Simulation summary

Crystal & Space group & Method & Remark & Result & observed \\
\hline
Fe3N & I41/amd & r2SCAN & the magnetic order is undecided & net spin moment 0.00 Bohr magnetons per atom & Fe3N (P6322): saturation moment per atom 1.5 μB (spontaneous magnetisation) \\
Ba3AsP2 & No. 189 & HSE06 & - & calculated min. direct gap 1.29 eV & - \\